DFT results

Q: What does HISS give for Sc2CH2 (P-3m1)?
A: The theoretical energy band gap is 0.00 eV.

Task: estimate the HSE06 hybrid DFT result for marcasite-type ruthenium diarsenide.
Answer: theoretical energy band gap 0.95 eV
Measurements on it find a band gap of 0.69 eV (powder, temperature-dependent resistivity).

Task: estimate the PBE0 result for SnSiO4 (Cmmm).
Answer: theoretical energy band gap 4.48 eV

Task: estimate the r2SCAN meta-GGA result for MgTiRh4Zn2 (P4/mmm) (P4/mmm order with 100% unlike pairs).
Answer: theoretical energy band gap 0.00 eV

Task: estimate the DD-RSH-CAM result for InAl4Sb3As2 (I-4m2).
Answer: theoretical energy band gap 1.58 eV

Task: estimate the HSE06 hybrid DFT result for Lu2MgCrO6 (P-1).
Answer: theoretical energy band gap 2.61 eV

Q: What does r2SCAN+SOC give for AlInGa4P2Sb4 (Cm)?
A: The theoretical energy band gap is 0.00 eV.

Task: estimate the HSE06 hybrid DFT result for In2SnBr6 (R3).
Answer: theoretical energy band gap 2.69 eV

Q: What does DFT-LDA give for magnesium telluride (MgTe) (P4_2/mnm)?
A: The theoretical energy band gap is 2.41 eV.
Experiment gives MgTe (phase not stated) a band gap of 3.49 eV.

Task: estimate the HSE06+D3 result for barium nickel tungstate (Ba2NiWO6) (Fm-3m).
Answer: theoretical energy band gap 4.60 eV
Experimentally, it has a band gap of 3.2 eV (powder, UV-visible diffuse reflectance).

Q: What does HSE06 hybrid DFT give for NaSr2NdTi4O12 (P-42m) (remark: 4f levels left out)?
A: The theoretical energy band gap is 3.47 eV.

Q: What does HSE06 hybrid DFT give for RbKSn2Br6 (R3)?
A: The theoretical energy band gap is 2.76 eV.

Task: estimate the r2SCAN+rVV10 result for Tl2HgI2F2 (C2/m).
Answer: theoretical energy band gap 1.94 eV

Q: What does r2SCAN+U+rVV10 give for Na2InVBr6 (P1)?
A: The theoretical energy band gap is 0.47 eV.

Q: What does r2SCAN+SOC give for MoWB (P4/mbm) (1 + 1 superlattice)?
A: The theoretical energy band gap is 0.00 eV.

Q: What does rMS-RPBEl give for V7Rh (I4/mmm) (-2% biaxial strain in the (001) plane)?
A: The theoretical energy band gap is 0.00 eV.

Task: estimate the r2SCAN meta-GGA result for Ir2ZrIn (I4/mmm).
Answer: theoretical energy band gap 0.00 eV

Task: estimate the r2SCAN+rVV10 result for Sr2AuP2 (C2/m).
Answer: theoretical energy band gap 0.00 eV

Q: What does HSE06+D3 give for PSeF3 (Pmn2_1) (at 8 GPa)?
A: The theoretical energy band gap is 4.77 eV.

Task: estimate the HSE06 hybrid DFT result for C24H18N6O2 (P-1).
Answer: theoretical energy band gap 2.47 eV

Q: What does HSE06 hybrid DFT give for C17H8F3N5 (P-1)?
A: The theoretical energy band gap is 1.53 eV.

Q: What does HSE06 hybrid DFT give for FrInO (Cmce)?
A: The theoretical energy band gap is 0.00 eV.

Q: What does PBEsol+DMFT give for ZrMo2C2 (Immm)?
A: The theoretical energy band gap is 0.00 eV.

Q: What does HSE06 hybrid DFT give for (SeOF3)(PF6) (Pnma)?
A: The theoretical energy band gap is 4.27 eV.